Simulation summary

cubic LaCuO3
functional: r²SCAN
atomic volume: 11.3 Å^3/atom
measured: LaCuO3 (P4/mmm): volume = 11.59 Å³/atom (diffraction)

Y2CoS (P21/m)
functional: PBEsol
atomic volume: 20.3 Å^3/atom

trigonal Sc3N2 (No. 164)
functional: optB88-vdW
atomic volume: 14.1 Å^3/atom

PtCo2PdNi4 (Pmmm)
functional: EAM (force field)
atomic volume: 11.8 Å^3/atom

NaTl2AsI6 (R3)
functional: r²SCAN+rVV10
atomic volume: 38.5 Å^3/atom

monoclinic Na3PtO4 (No. 13)
functional: r²SCANh
atomic volume: 11.5 Å^3/atom

vacancy-ordered double perovskite Cs2TiCl6
functional: r²SCAN+rVV10
atomic volume: 29.0 Å^3/atom
measured: volume = 29.64 Å³/atom (diffraction)

tetragonal BaEu (No. 129)
functional: r²SCAN
atomic volume: 54.8 Å^3/atom

sulvanite (Cu3VS4)
functional: r²SCAN
atomic volume: 19.4 Å^3/atom
measured: volume = 19.59 Å³/atom (diffraction)

C12H44Cl6N6O4 (P-1)
functional: r²SCAN+rVV10
atomic volume: 8.8 Å^3/atom

tetragonal Pr3Sm2Ge3 (No. 83)
functional: r²SCAN
atomic volume: 27.5 Å^3/atom

monoclinic MoP2 (No. 12)
functional: PET-OMat-S (machine-learned potential)
atomic volume: 14.7 Å^3/atom

tetragonal BeInGaSnAs4 (No. 82)
functional: r²SCAN
atomic volume: 23.8 Å^3/atom

tetragonal MgAg2Sb (No. 139)
functional: r²SCAN
atomic volume: 20.0 Å^3/atom

orthorhombic Hf3PdN (No. 63)
functional: r²SCAN
atomic volume: 16.4 Å^3/atom

ScZr2Ag (Cm)
functional: r²SCAN
atomic volume: 21.7 Å^3/atom